Compound  Space group  Method  Isochoric heat capacity (50 K) [J/(mol K)]  Isochoric heat capacity (100 K) [J/(mol K)]  Isochoric heat capacity (200 K) [J/(mol K)]  Isochoric heat capacity (298 K) [J/(mol K)]  Isochoric heat capacity (600 K) [J/(mol K)]  Isochoric heat capacity (1000 K) [J/(mol K)]  measured
cotunnite-type MnF₂  Pnma  r2SCAN+U  11.1  32.7  57.0  65.7  72.3  73.8  MnF2 (P42/mnm): heat capacity 16.24 cal/(mol K) (298 K)
BaRh₂Ge₄S₆  Pbca  DFT-r2SCAN  64  164  261  292  316  321  -
Cu₂ZnSiTe₃S  Cm  DFT-r2SCAN  71.2  130.4  173.6  186.4  196.0  198.4  -
shandite Co₃Sn₂S₂  -  DFT-r2SCAN  41.3  93.8  140.7  157.5  170.1  172.9  -
brownmillerite Sr₂ScGaO₅  -  DFT-r2SCAN  32.4  86.4  151.2  181.8  211.5  219.6  -
Sn2Sb2Se5  P-3m1  r2SCAN+rVV10  123.3  188.1  214.2  219.6  223.2  224.1  -
La₂OS₂  P2₁/c  DFT-r2SCAN  30.0  69.5  103.0  114.0  122.0  123.5  -
Y₂Cu₂In  P4/mbm  DFT-r2SCAN  53.5  96.5  116.5  121.0  124.0  124.5  -
Ag₂SiO₃  P2₁2₁2₁  DFT-r2SCAN  36.6  63.0  94.2  112.2  135.6  144.0  Ag2SiO3 (amorphous): heat capacity 30.36 cal/(mol K) (298 K)
monazite-type CeAsO₄  -  r2SCAN+U  23.4  55.2  91.8  112.2  136.8  144.6  -
SnTeSe₄  C2/m  r2SCAN+rVV10  63.6  113.4  138.6  144.6  148.2  149.4  -
rock-salt CsH  -  r2SCAN+rVV10  21.8  24.8  32.8  39.2  46.6  48.6  heat capacity 40.6 J/(mol K) (298 K)
BaNpO₄(OH)·H₂O  P1̄  DFT-r2SCAN  45  95  152  184  224  243  -
Li₂MgSi  P4̄3m  DFT-r2SCAN  10.8  39.6  74.0  86.4  96.4  98.4  -
YCuOSe  P4/nmm  DFT-r2SCAN  30.8  57.6  80.0  89.2  96.8  98.8  -
Er₂Ti₂O₇  Fd3̄m  DFT-r2SCAN  44  94  172  213  255  267  heat capacity 219 J/(mol K) (298.15 K, adiabatic calorimetry)